Simulation summary

AlSnGe<sub>2</sub>C<sub>3</sub>N (space group Pm, no. 6) by hybrid DFT (HSE06) -> computed E<sub>g</sub> 2.15 eV
H8Li5Mn (space group Cmmm, orthorhombic) by DFT (r2SCAN) -> nearest-neighbour bond length d(Mn–H) 1.64 Å, nearest-neighbour bond length d(Li–H) 1.95 Å
V<sub>3</sub>O<sub>7</sub>(OH) (space group P2<sub>1</sub>/m, no. 11), (10-2)-oriented surface by r2SCAN+rVV10 -> surface energy γ 0.30 J m⁻²
Si<sub>4</sub>Ge<sub>3</sub>Sn (space group Cm, no. 8), -1% biaxial strain in the (001) plane by hybrid DFT (HSE06) (remark: doubtful) -> computed E<sub>g</sub> 0.32 eV
Ce<sub>2</sub>Te<sub>7</sub>O<sub>17</sub>Br<sub>2</sub> (space group P2/c, no. 13) by DFT (r2SCAN) -> nearest-neighbour bond length d(Te–O) 1.86 Å, nearest-neighbour bond length d(Ce–O) 2.15 Å, nearest-neighbour bond length d(Te–Br) 3.32 Å
delafossite AgScO<sub>2</sub> (space group R-3m, no. 166), neutral scandium-site vacancy, Sc-rich by DFT (r2SCAN) -> formation energy before relaxation 14.37 eV
Sn<sub>3</sub>Ge<sub>12</sub>Si (space group P3m1, no. 156) by r2SCAN+rVV10 -> computed energy gap between occupied and unoccupied states 0.000 eV
C15H13F (space group Cc), O on F's site, in equilibrium with the phases into which the crystal would decompose by r2SCAN+rVV10 with HSE06 band edges (remark: further charges may be stable) -> E<sub>f</sub>(q = 0, E<sub>F</sub> = E<sub>VBM</sub>) 1.03 eV, E<sub>f</sub>(q = -1, E<sub>F</sub> = E<sub>VBM</sub>) 3.53 eV
Ba6AsTe2I3 (space group C2/m) by r2SCAN+rVV10 -> V<sub>zz</sub> at the As nucleus 1.96 ×10²¹ V/m², EFG asymmetry (As) 0.19, magnitude of the As quadrupole coupling constant 14.7 MHz, max. NQR freq. (As) 7.41 MHz, V<sub>zz</sub> at the Te nucleus 2.53 ×10²¹ V/m², EFG asymmetry (Te) 0.01
Ca<sub>2</sub>Rh<sub>4</sub>Sn<sub>3</sub>Sb (space group P-4m2, no. 115) by DFT (r2SCAN) -> CIELAB lightness L* 78, CIELAB a* (+ red, − green) 3, b* (CIELAB color) 12, CIE 1976 a,b chroma 12
Li<sub>3</sub>MnNb<sub>4</sub>O<sub>12</sub>(110) surface (space group P1, no. 1) by DFT (r2SCAN) -> surface energy γ 1.01 J m⁻²
FeNiRuAl (space group F-43m, no. 216) by r2SCAN + spin-orbit coupling -> spin magnetization 1.06 T
Sc<sub>2</sub>PtGa<sub>3</sub> (space group Pmm2, no. 25) by DFT (r2SCAN) -> reflectivity (450 nm) 50 %, reflectivity (550 nm) 52 %, reflectivity (633 nm) 56 %, reflectivity (650 nm) 56 %
K<sub>3</sub>Y<sub>3</sub>PaS<sub>8</sub> (space group R-3m, no. 166) by r2SCAN+rVV10 -> average Bader charge of K 0.82 e, average Bader charge of Y 2.04 e, average Bader charge of Pa 2.23 e, average Bader charge of S -1.35 e
ZrSi (010)/SnF<sub>4</sub> (001) Schottky contact by r2SCAN+rVV10 with HSE06 band edges (remark: this method failed a lab check: a barrier's change between two metals on one substrate) -> Schottky barrier Φ<sub>n</sub> 0.17 eV, Schottky barrier Φ<sub>p</sub> 5.37 eV
3R-indium monoselenide, iridium atom occupying an indium lattice site (site 2 of 2), 1 in 14 by GW (G0W0@r2SCAN) -> computed largest E<sub>g</sub> near the Fermi energy 1.005 eV, computed energy gap between occupied and unoccupied states 1.005 eV [expt.: undoped InSe (γ, R3m): band gap = 1.29 eV]
Al3Pd2Sm (space group P6/mmm, hexagonal) by BEEF-vdW -> unit-cell parameter a 5.445 Å, c-axis length 4.267 Å [expt.: a = 5.413, c = 4.2 Å (diffraction)]
Ca<sub>3</sub>Ag<sub>2</sub>Ga<sub>9</sub> (space group Immm, no. 71) by DFT (r2SCAN) -> Fermi-level DOS projected onto Ca 3d orbitals (per eV per Ca atom) 0.17, Fermi-level DOS projected onto Ag 4d orbitals (per eV per Ag atom) 0.037, Fermi-level DOS projected onto Ga 4s orbitals (per eV per Ga atom) 0.031, Fermi-level DOS projected onto Ga 4p orbitals (per eV per Ga atom) 0.15
KY<sub>2</sub>OsO<sub>6</sub> (space group P2<sub>1</sub>/c, no. 14) by DFT (r2SCAN) -> E<sub>f</sub> -2.55 eV per atom
BaTlInAs<sub>2</sub> (space group C2/m, no. 12) by r2SCAN + spin-orbit coupling -> valence-band spin-splitting energy 0.00 meV, linear-in-k valence-band spin-splitting parameter 0.00 eV Å, spin-orbit-induced spin splitting in the conduction band 0.00 meV, SOC-induced spin-splitting parameter α (conduction band) 0.00 eV Å
Cu<sub>4</sub>InB<sub>6</sub>Se<sub>6</sub>(10-11) surface (space group R-3, no. 148) by DFT (r2SCAN) -> valence band maximum below the vacuum level 5.12 eV
Zr<sub>2</sub>V<sub>2</sub>C<sub>3</sub> (space group C2/m, no. 12) by DFT (r2SCAN) -> C<sub>11</sub> 353 GPa, C<sub>12</sub> 133 GPa, C<sub>13</sub> 134 GPa, C<sub>22</sub> 384 GPa, C<sub>23</sub> 119 GPa, C<sub>33</sub> 376 GPa
Au<sub>5</sub>BiS<sub>4</sub> (space group P-1, no. 2) by DFT (r2SCAN) -> density of states N(E) averaged over approximately E<sub>F</sub> ± 0.2 eV 0.024 states/eV per atom
α-Y2Si2O7 (space group P-1) by DFT (r2SCAN) -> C<sub>44</sub> 32.7 GPa, C<sub>55</sub> 59.0 GPa, C<sub>66</sub> 56.9 GPa, C<sub>14</sub> 0.3 GPa, C<sub>15</sub> 20.7 GPa, C<sub>16</sub> 8.2 GPa